Computed values

Crystal & Symmetry & Case & Functional & Remark & Result & measured \\
\hline
CrSeBr & P3m1 & - & r²SCAN+rVV10 & - & electric field gradient V$_{zz}$ at Br 2.53 ×10²¹ V/m²; EFG asymmetry parameter η at the Br site 0.00; absolute value of the nuclear quadrupole coupling constant of bromine 18.9 MHz; highest-frequency Br NQR line 9.44 MHz & - \\
MoReTiS$_3$Se$_3$ & Cm & - & HSE06+D3(BJ) & doubtful: it includes the strain energy of another functional's geometry & mixing enthalpy with respect to Cm TiMo$_2$S$_3$Se$_3$ and Cm TiRe$_2$S$_3$Se$_3$ -22.13 meV per atom & - \\
nisbite (nickel diantimonide) & - & - & r²SCAN & - & avg. Im ε$_{inter}$ for λ from 800 to 2500 nm 24 & - \\
CaGeP$_2$O$_8$ & C2/c & 300 K & r²SCAN & - & phonon frequency below which 50% of the heat is carried 81 1/cm; phonon frequency below which 90% of the heat is carried 259 1/cm & - \\
InPtY & P$\bar{6}$2m & (10$\bar{1}$0) facet, terminated by Y over Pt & r²SCAN & - & outward relaxation of surface Y atoms relative to the slab center -0.25 Å & - \\
Zn$_4$O$_3$S & I$\bar{4}$2m & (100) facet, 9.6 Å thin film & BLYP & - & E$_{vac}$ − E$_{CBM}$ 3.7 eV & - \\
LiAlO$_2$ (lithium metaaluminate) & R$\bar{3}$m & - & r²SCAN & - & formation energy per atom -2.8 eV per atom & LiAlO2 (P41212): formation enthalpy -1190 kJ/mol (298 K, Kubaschewski's thermochemical tables) \\
GaAl$_2$Cr$_6$B$_6$ & C2/m & - & r²SCAN & - & atomic volume 9 Å³/atom & - \\
chalcopyrite zinc tin diarsenide & I$\bar{4}$2d & electrons in the conduction band & HSE06 + spin-orbit coupling & - & thermopower S with 1e+18 carriers/cm³ at 900 K -286 uV/K; thermopower S with 1e+19 carriers/cm³ at 900 K -151 uV/K; thermopower S with 1e+20 carriers/cm³ at 900 K -149 uV/K & - \\
Cu$_2$LaCaGe$_4$ & Amm2 & - & r²SCAN & - & imaginary part of the interband dielectric function at 3 eV 14; imaginary part of the interband dielectric function at 5 eV 8.1 & - \\
In$_3$AuPd$_2$Y$_3$ & P$\bar{6}$2m & - & r²SCAN & - & electric field gradient V$_{zz}$ at Y 2.94 ×10²¹ V/m²; EFG asymmetry parameter η at the Y site 0.43; electric field gradient V$_{zz}$ at Pd 16.6 ×10²¹ V/m²; EFG asymmetry parameter η at the Pd site 0.00; absolute value of the nuclear quadrupole coupling constant of palladium 264 MHz; highest-frequency Pd NQR line 79.3 MHz & - \\
Fe$_6$Ge$_2$Si & P$\bar{6}$2m & - & PBEsol+DMFT at 600 K with a fixed double counting & - & proportion of states on the magnetic ions at the poorer edge of the DMFT band gap, defined as 0 if the gap is absent or set by a broad band 0.00 %; DMFT average long-lived local moment per Fe atom 1.52 Bohr magnetons & - \\
Nd$_3$WO$_9$B & P6$_3$ & - & r²SCAN & - & average Nd Bader charge 2.29 e; average W Bader charge 3.10 e; average B Bader charge 2.39 e; average O Bader charge -1.37 e & - \\
BaGeTeO$_6$ & P$\bar{6}$c2 & 300 K & r²SCAN & - & phonon frequency below which 50% of the heat is carried 67 1/cm; phonon frequency below which 90% of the heat is carried 258 1/cm & - \\
Pd$_2$Mn & Pnma & - & r²SCAN & - & electric field gradient V$_{zz}$ at Mn -1.28 ×10²¹ V/m²; EFG asymmetry parameter η at the Mn site 0.82; absolute value of the nuclear quadrupole coupling constant of manganese 10.2 MHz; highest-frequency Mn NQR line 2.77 MHz & - \\
VOF$_3$ (vanadyl trifluoride) & Pna2$_1$ & - & r²SCAN + spin-orbit coupling & - & bandgap (r2SCAN, SOC included) 3.59 eV & - \\
ordered ZnSe$_{0.25}$S$_{0.75}$ & P$\bar{4}$3m & self-trapped hole polaron & r²SCAN & no self-trapped carrier was found & E$_{trap}$ 0.00 eV & - \\
SnPbCl$_6$ & R$\bar{3}$ & - & r²SCAN+rVV10 & - & average Pb Bader charge 1.38 e; average Sn Bader charge 2.15 e; average Cl Bader charge -0.59 e & - \\
IrFe$_2$W & I$\bar{4}$m2 & - & r²SCAN & - & optical reflectivity R at 450 nm 57 %; optical reflectivity R at 550 nm 57 %; optical reflectivity R at 633 nm 57 %; optical reflectivity R at 650 nm 57 % & - \\
AlSb & F-43m & temperature: 300, bands: hse06, carriers: electrons, doping: 19 & phonons at Γ and the response to a field (r²SCAN+rVV10) & - & AMSET input static dielectric constant ε$_0$ 11.4; effective energy of the polar optical phonons 42 meV & - \\
NbTaMnO$_6$ & P2$_1$2$_1$2 & - & HSE06, on the structure from r²SCAN+U, of the electrons alone, at long wavelengths & - & double refraction 0.088; RI 2.149 & - \\
a-B$_{0.6}$Zn$_{0.4}$O$_{1.3}$ gate dielectric on 4H-SiC & - & - & r²SCAN & a learned potential made the glass & insulator density 3.175 g/cm^3; ion-clamped dielectric constant of the insulator 2.604 & - \\
AcPt2Si2 & P4/nmm & - & r²SCAN & - & partial DOS of Ac 6d states at E$_F$ per eV and Ac atom 0.68; partial DOS of Ac 5f states at E$_F$ per eV and Ac atom 0.12; partial DOS of Pt 5d states at E$_F$ per eV and Pt atom 0.32; partial DOS of Si 3p states at E$_F$ per eV and Si atom 0.41 & - \\
InMg$_2$AgS$_4$ & I$\bar{4}$2m & - & r²SCAN with HSE06 band edges & - & p-type doping limit above the VBM 0.99 eV; n-type doping limit below the CBM 0.55 eV & - \\